Values from experiment

formula & method & unit cell volume [Å³] \\
\hline
InTe (I4/mcm, 16 atoms per cell) & experiment & 508.8 \\
PbBrF (P4/nmm, 6 atoms per cell) & experiment & 132.6 \\
Ag8SiS6 (Pna21, 60 atoms per cell, 298 K, powder XRD) & experiment & 1180 \\
FeAs (orthorhombic MnP-type, Pnma, 8 atoms per cell, 300 K, powder XRD) & experiment & 110.5 \\
Sr8In4Cu3N5 (Immm, 40 atoms per cell, diffraction) & experiment & 897.1 \\
Na2CdH8S2O12 (P21/c, 50 atoms per cell, 298 K, diffraction) & experiment & 522 \\
V3Si (A15, Pm-3n, Z = 2) & experiment & 105.3 \\
NbO2 (I41/a, Z = 32, diffraction) & experiment & 1125 \\
AgHC2O2 (P21/c, Z = 8, 293 K, diffraction) & experiment & 540.3 \\
Ti3Pd5 (tetragonal tP8, P4/mmm, Z = 1) & experiment & 121.8 \\
Pb7Cl2F12 (P-6, Z = 1, diffraction) & experiment & 364.5 \\
GaN (hexagonal, P63mc, Z = 2) & experiment & 45.74 \\
TiAs (P63/mmc, 8 atoms per cell, powder XRD) & experiment & 138.9 \\
CdS (hexagonal, P63mc, Z = 2) & experiment & 99.45 \\
C6H7ON3 (P212121, Z = 4, 298 K, diffraction) & experiment & 643.6 \\
MnSi (P213, 8 atoms per cell) & experiment & 94.81 \\
KMnF3 (perovskite, Pm-3m, Z = 1, 298 K, cubic or pseudocubic cell) & experiment & 73.56 \\
Bi4Te3 (rhombohedral natural superlattice of Bi2Te3 quintuple layers and Bi bilayers, R-3m, hexagonal axes, 21 atoms per cell, hexagonal setting, quoted crystal structure determination) & experiment & 718.7 \\
La (α, hexagonal, P63/mmc, 4 atoms per cell, 293 K) & experiment & 149.7 \\
LiCoO2 (R-3m, hexagonal axes, 12 atoms per cell, powder) & experiment & 96.62 \\
LaPtMg (ZrNiAl type, P-62m, 9 atoms per cell) & experiment & 209.9 \\
Co2Yb (C15 Cu2Mg type, Fd-3m, 24 atoms per cell) & experiment & 351.9 \\
EuC2S2N2 (C2/c, Z = 4, diffraction) & experiment & 527.7 \\
Cu2FeSnS4 (tetragonal, I-42m, Z = 2) & experiment & 319.4 \\
CaFe4O6 (Cmcm, Z = 4, diffraction) & experiment & 466.6 \\
H2C (P21/c, 72 atoms per cell, 110 K, diffraction) & experiment & 577.6 \\
La3S4 (Th3P4 type, I-43d, 28 atoms per cell) & experiment & 669.5 \\
Sn (I41/amd, 4 atoms per cell, diffraction) & experiment & 108.2 \\
MgZn2 (C14 Laves, P63/mmc, 12 atoms per cell) & experiment & 198 \\
K6NbAs3O (P213, 44 atoms per cell, 293 K, diffraction) & experiment & 1346 \\
Rb3Mn2Cl7 (I4/mmm, 24 atoms per cell, diffraction) & experiment & 666.6 \\
Na2PH11O8 (Pmn21, Z = 2, diffraction) & experiment & 413.6 \\